Within DFT (PBEsol), Ta2MnFe (Fm-3m) is found to have a K0 of 250 GPa. Within DFT (PBEsol), cubic LaCuO3 is found to have a density of states N(E) averaged over approximately EF ± 0.2 eV of 0.225 states/eV per atom, a shear modulus (VRH average) of 91.82 GPa, a Young's modulus E in the Hill approximation of 237.8 GPa, a stiffness matrix element C11 of 341.6 GPa, a stiffness matrix element C12 of 119.0 GPa and a stiffness matrix element C44 of 80.71 GPa. Within SevenNet-0 (machine-learned potential), Ni2SiO4 spinel (biaxial ε∥ = +0.8%, (110) plane) is found to have a mean atomic volume of 9.7 Å^3/atom. Experimentally, unstrained Ni2SiO4 (Fd-3m) has a volume of 9.30 Å³/atom (296 K, diffraction). Within hybrid DFT (HSE06), the inner-shell 1s electrons of F atoms in NiMnF6 (R-3, rhombohedral) is found to have a core-level binding energy referenced to the VBM of 680.35 eV.